Simulation summary

FeNi2Pd8 (C2/m, monoclinic) | r2SCAN | saturation magnetization 0.60 T | spin polarization ratio at the Fermi level -73 %
Hg0.5Zn0.5Te/CdTe on CdTe(001) | HSE06 + SOC | conduction band step from Hg0.5Zn0.5Te to CdTe 0.415 eV | valence band step from CdTe to Hg0.5Zn0.5Te 0.348 eV | calculated band gap of Hg0.5Zn0.5Te 0.503 eV | calculated band gap of CdTe 1.266 eV
CuGaSnS4 (I-4, tetragonal) | r2SCAN | dE_g/dP 52.4 meV/GPa | calculated volume deformation potential of the band gap a_V -2.34 eV | calculated a_V (lowest direct gap) -2.34 eV | bulk modulus (K) 44.7 GPa
Ba2RuO5 (P4/mmm, tetragonal) | r2SCAN | G 35.4 GPa | tensile modulus 92.0 GPa | Poisson's ratio (μ) 0.30 | density 5.69 g/cm^3 | bulk modulus (K) 71.8 GPa | universal anisotropy index (5G_V/G_R + K_V/K_R − 6) 1.6
Hf3Zr2TiAg6 (Cmm2) | MVS | average DOS within approximately ±0.4 eV of the Fermi level 0.502 states/eV per atom
LaTi2O5(010) surface (Pmmn, orthorhombic), O-terminated, with Ti beneath | r2SCAN | outward displacement of the outermost O atoms relative to the slab centre 0.03 Å
BaCa2S3 (P-3m1), holes | r²SCAN + SOC | S (300 K, doping 1e+18 cm⁻³) 486 μV/K | S (300 K, doping 1e+19 cm⁻³) 296 μV/K | S (300 K, doping 1e+20 cm⁻³) 149 μV/K
Ti2MnFeIr2Al2 (P-4m2, tetragonal) | r2SCAN (remark: metallic, and in good metals electrons carry most of the heat) | ratio of bulk to shear moduli (K/G) 2.11 | speed of sound (longitudinal) 5.26 km s⁻¹ | v_t 2.84 km s⁻¹ | mean acoustic wave velocity 3.17 km s⁻¹ | θ_Debye 392 K | κ_min 1.1 W/m-K
ScCo5Ga7 (Imm2, orthorhombic) | r²SCAN + SOC | spin magnetization μ₀M 0.41 T
K3MnCrO8 (R3m), electrons | r²SCAN + SOC (remark: The undoped crystal's own electrons and holes change the coefficient by 10 μV/K or more up to 10¹⁸ per cm³ at 600 K and up to 10²⁰ at 900 K, and the second set's often at heavier doping and lower temperature too. Those values, of which some even have their sign reversed, hang on the gap, and on giving electrons and holes the same relaxation time. r2SCAN usually makes a gap too narrow. HSE06 gives these bands a gap of 2.05 eV; The electrons are so heavy that they may hop rather than move in bands, which the calculation assumes) | S (300 K, doping 1e+18 cm⁻³) -830 μV/K | S (300 K, doping 1e+19 cm⁻³) -632 μV/K | S (300 K, doping 1e+20 cm⁻³) -433 μV/K | S (300 K, doping 1e+21 cm⁻³) -232 μV/K
BeCdGe2As4 (I-4, tetragonal), +2% strain along the [001] axis, no transverse cell relaxation | r2SCAN | lowest optical-branch frequency at the BZ center (negative for an imaginary mode) 72.34 cm-1
ordered Hf0.75Zr0.25Ir3 (P4/mmm, tetragonal) | r2SCAN | interband ε_2 at 0.5 eV 50 | interband ε_2 at 0.75 eV 30 | interband ε_2 at 1 eV 30 | interband ε_2 at 1.25 eV 42 | interband ε_2 at 1.5 eV 23 | interband ε_2 at 2 eV 21
Li2VF5 (C2/c, monoclinic) | r²SCAN+U | Li–F nearest-neighbor distance 1.87 Å | V–F nearest-neighbor distance 1.91 Å
ordered Sc0.25In0.5Ga0.25N (C2/m, monoclinic), +3% biaxial strain parallel to (010), zero out-of-plane strain | LDA | calculated energy band gap 0.45 eV
Ba2VO4 (I4/mmm, tetragonal) | r²SCAN+U | maximum local magnetic moment 0.78 Bohr magnetons | saturation magnetization 0.00 T | energy gain of the FM state over the most stable alternative spin configuration -52 meV per magnetic atom
AgCl3 (R-3m) | r2SCAN | calculated min. direct gap 0.868 eV
GaS (R-3m, rhombohedral) | N12-SX | calculated min. direct gap 2.777 eV; vs expt.: GaS (3-layer polytype, R-3m): band gap 2.55 eV (film, room-temperature photoluminescence)
ordered Si1.5Sn0.5C (Cm, monoclinic) | r2SCAN | average DOS within approximately ±0.4 eV of the Fermi level 0.074 states/eV per atom
C13H12N2O2 (P-1, triclinic) | r²SCAN+rVV10 | mean atoms-in-molecules (AIM) basin volume for C 8.6 Å^3 | mean atoms-in-molecules (AIM) basin volume for H 6.5 Å^3 | mean atoms-in-molecules (AIM) basin volume for O 13.4 Å^3 | mean atoms-in-molecules (AIM) basin volume for N 22.2 Å^3
ZnSiN2 (I-42d, tetragonal), +2% (110) biaxial strain | r2SCAN | calculated energy band gap 3.52 eV
Sc2Fe3Si5(110) surface (P4/mnc, tetragonal), Fe-terminated, with Si beneath | r2SCAN | workfunction 4.05 eV
Eu2SiO4 (Pnma, orthorhombic) | HSE06 | calculated energy band gap 2.19 eV; vs expt.: Eu2SiO4 (P21/c): band gap 2.5 eV (295 K, optical absorption edge)
HfSSe (P3m1, trigonal) | rVV10 | lowest optical-branch frequency at the BZ center (negative for an imaginary mode) 18.69 cm-1
LaCoPtSi2 (P4/nmm, tetragonal), ferromagnetic configuration | HSE06 (remark: doubtful: it includes the strain energy of another functional's geometry) | heat of formation -0.92 eV atom⁻¹